* ZnAs (space group P-1): r2SCAN (remark: may be too low, without LO-TO splitting) maximum phonon frequency 257 1/cm
* Hf2Zn3Ga3 (space group Pmmm): r2SCAN number of 4p electrons per gallium atom in filled states 2.5, band center ε_4p − EF of occupied Ga states -3.72 eV
* RhGeF6 (space group P-1): r2SCAN principal component of the electric field gradient at the rhodium site -16.7 ×10²¹ V/m², EFG asymmetry parameter η at the Rh site 0.03, principal component of the electric field gradient at the germanium site -7.61 ×10²¹ V/m², EFG asymmetry parameter η at the Ge site 0.06, magnitude of the Ge quadrupole coupling constant 36.1 MHz, highest-frequency Ge NQR line 6.01 MHz
* ScVZn4 (space group F-43m): r²SCAN + spin-orbit coupling orbital contribution to the Sc magnetic moment with spins oriented along the a axis -0.003 μ_B, orbital contribution to the V magnetic moment with spins oriented along the a axis -0.029 μ_B
* Hg2SeS (space group I-42d): r²SCAN+rVV10 (remark: may be too low, without LO-TO splitting) maximum phonon frequency 269 1/cm
* Cs2Sr2(CO3)3 (space group I213): r2SCAN pressure derivative of the band gap 26.5 meV/GPa, theoretical ∂Eg/∂(ln V) -1.19 eV, theoretical dE_g^dir/d ln V -1.18 eV, bulk modulus 44.9 GPa
* In3Ga5P8 (space group Amm2), neutral P vacancy (VP) (site 2 of 5), 32-atom cell, from the pure elements: r²SCAN+D4 formation energy 2.94 eV
* YAs2O4Cl (space group P4212): r2SCAN CBM effective mass 1.60 m_0
* CaMgSnF6 (space group P312): r2SCAN refractive index n⊥ for polarisation normal to c 1.582, refractive index for light polarized along the c axis 1.575
* EuC2 (space group I4/mmm), +3% biaxial strain in the (001) plane: HSE06 magnetic moment 2.33 μ_B/atom; vs experimental value: unstrained EuC2 (C2/c): saturation moment per atom 2.233 μB (ceramic, 2.5 K, vibrating sample magnetometry up to 14 T)
* Lu3PbC (space group Pm-3m): r2SCAN electronic density of states near the Fermi level (within about 0.2 eV) 0.420 states/eV per atom, arithmetic mean of the Voigt and Reuss shear moduli 70.62 GPa, Hill Young's modulus EH 168.8 GPa, c11 199.7 GPa, c12 38.53 GPa, c44 64.65 GPa
* cubic Xe(100)/cubic Ca3PN(100): r²SCAN+rVV10 with HSE06 band edges VBO (Xe relative to Ca3PN) -5.57 eV, CBO (Xe relative to Ca3PN) -0.217 eV
* CaIn2TiO6 (space group R3), at 6 GPa: HSE06+BSE (remark: doubtful: the reference from which the result counts may be unsound) electron–hole binding energy of the lowest direct excitonic state 0.517 eV
* BiNiO(AsO4) (space group P-1): r²SCAN+U stiffness matrix element C24 4.2 GPa, stiffness matrix element C25 3.4 GPa, stiffness matrix element C26 2.5 GPa, stiffness matrix element C34 6.3 GPa, stiffness matrix element C35 -16.6 GPa, stiffness matrix element C36 13.0 GPa
* Y2LuScO6 (space group P21/c), (010) surface, 8.2 Å film: HISS theoretical E_gap 5.39 eV
* scheelite-type BaWO4: HSE06 theoretical minimum vertical band gap 6.467 eV
* Ag3TiSe4 (space group P-43m): r²SCAN+rVV10 wavelength of the reflectance dip 440 nm, minimum reflectance of the dip 24 %
* TaNb6Ga (space group Pm-3): r2SCAN principal component of the electric field gradient at the tantalum site 0.00 ×10²¹ V/m², principal component of the electric field gradient at the niobium site 12.6 ×10²¹ V/m², EFG asymmetry parameter η at the Nb site 0.75, magnitude of the Nb quadrupole coupling constant 97.4 MHz, highest-frequency Nb NQR line 15.5 MHz, principal component of the electric field gradient at the gallium site 0.00 ×10²¹ V/m²
* β-CrAsO4, Mg atom occupying a Cr lattice site (MgCr), 1 in 8: r2SCAN net spin magnetization integrated over the cell 20 μ_B, maximum site-projected spin moment 2.522 μ_B
* PbZrO4 (space group I41md): r2SCAN mean atomic volume 13.5 A^3/atom
* SrLaCuSbO6 (space group Pc): r²SCAN+U principal component of the electric field gradient at the strontium site -4.46 ×10²¹ V/m², EFG asymmetry parameter η at the Sr site 0.26, magnitude of the Sr quadrupole coupling constant 32.9 MHz, highest-frequency Sr NQR line 5.45 MHz, principal component of the electric field gradient at the lanthanum site -9.14 ×10²¹ V/m², EFG asymmetry parameter η at the La site 0.27
* C10H13BiCl2O2 (space group P-1): r²SCAN+rVV10 closest H–C contact distance 1.08 Å, nearest-neighbour C–C distance 1.39 Å, closest C–O contact distance 1.43 Å, closest C–Bi contact distance 2.25 Å, closest H–Cl contact distance 2.54 Å
* LuTiTaO6(131) surface (space group P21/c): r2SCAN surface ionization potential 7.05 eV
* monoclinic PbTi3O7(101)/orthorhombic YCuS2(001): r²SCAN+rVV10 with HSE06 band edges VBO (PbTi3O7 relative to YCuS2) -1.99 eV, CBO (PbTi3O7 relative to YCuS2) -1.35 eV
* C8H7O2RbTe (space group P21/c): r²SCAN+rVV10 E_hull 238 meV per atom, cohesive energy 4.85 eV atom⁻¹, mass density 2.42 g/cm^3, heat of formation with spin-orbit effects included -0.263 eV atom⁻¹
* Zr3TaC4 (space group Cmmm): r2SCAN L* 69, CIE a* -2, CIELAB b* 0.00, metric chroma C*ab 2
* θ-Al2O3, F-Ga pair (FO–GaAl): HSE06 binding energy Eb (EF at the VBM, > 0 is attractive) -0.03 eV, binding energy Eb (EF at midgap, > 0 is attractive) -0.03 eV, binding energy Eb (EF at the CBM, > 0 is attractive) 1.75 eV, binding energy Eb (neutral pair from neutral constituents, > 0 is attractive) 0.88 eV
* HgBeTe2 (space group Pmc21): r2SCAN refractive index for light polarized along the a axis 2.975, n (E ∥ b) 3.088, refractive index for light polarized along the c axis 3.067
* tetragonal Cu2S, at 300 K: r2SCAN grain-interior phonon thermal conductivity parallel to a at 100 nm grain size 0.98 W/mK, b-axis κph within one 100 nm crystallite 0.98 W/mK, intragrain lattice thermal conductivity along c for a grain size of 100 nm 0.77 W/mK
* Cu11Ga9 (space group P2/m): r2SCAN copper 3d density of states at the Fermi energy per eV per copper atom 0.073, gallium 4s density of states at the Fermi energy per eV per gallium atom 0.062, gallium 4p density of states at the Fermi energy per eV per gallium atom 0.25
* HoScGa (space group Pnma): r²SCAN, from the Fermi surface average plasma frequency ωp 2.09 eV
* Rh2Pt (space group P-3m1): r2SCAN DOS at the Fermi level (SOC included) 1.44 per eV per atom, E_coh (SOC) 5.23 eV atom⁻¹